First-principles data

At the HSE level, Ba2K2O12Ta2TiZr in R-3m, no. 166 shows a calculated band gap of 3.60 eV.
At the Boltzmann equation in r²SCAN level, B2O6PRb in I-42d, no. 122 (temperature: 300) shows a mean lattice thermal conductivity in r2SCAN at 300 K of 2.25 W/(m K), a lattice thermal conductivity in its worst direction at 300 K by the Boltzmann equation in r2SCAN of 2.19 W/(m K), a ratio of the best direction's lattice thermal conductivity to the worst's at 300 K by the Boltzmann equation in r2SCAN of 1.05, a mean width of the phonons, as a share of their frequency, at 300 K by the Boltzmann equation in r2SCAN of 2.67 % and a share of the lattice thermal conductivity that is tunnelling between modes at 300 K by the Boltzmann equation in r2SCAN of 47.37 %.
At the HSE level, cotunnite-type SnCl2 in Pnma shows a calculated least direct gap of 4.16 eV, a calculated band gap with spin-orbit coupling of 3.86 eV and a calculated least direct gap with spin-orbit coupling of 4.10 eV. As measured, it has a band gap of 3.9 eV (300 K, diffuse reflectance).
According to r²SCAN, Al2Co7La3 in R-3m, no. 166 has a plasma frequency of 1.84 eV, a rms Fermi velocity of 1.98 ×10⁵ m/s, a resistivity times mean free path of 31.0 ×10⁻¹⁶ Ω m², a lowest plasma frequency of 1.74 eV, a highest plasma frequency of 2.04 eV and a resistivity times mean free path along best axis of 26.6 ×10⁻¹⁶ Ω m².
According to r²SCAN+rVV10, the (011) surface of Ga2GeS6Sn in Fdd2, no. 43 has a surface energy of 0.32 J/m².
At the r²SCAN+U shifted to the HSE06 gap level, TaMoO4 in I41md shows a calculated onset above band gap of 0.87 eV, an onset of direct absorption at 10 per μm of 1.85 eV, a direct absorption at 589 nm of 13 per μm and an efficiency of an ideal solar cell 0.5 μm thick by direct absorption of 6.2 %.
At the r²SCAN level, K2O19Si8Zn2 in C2, no. 5 (temp. 300 K) shows a lattice thermal conductivity within one 100 nm grain (b) of 1.4 W/(m K) and a lattice thermal conductivity within one 100 nm grain (c) of 1.3 W/(m K).
At the r²SCAN level, Ba2N3P in Cmcm, no. 63 shows an energy above hull of 99 meV/atom, a cohesive energy of 4.65 eV/atom and a density of 5.57 g/cm³.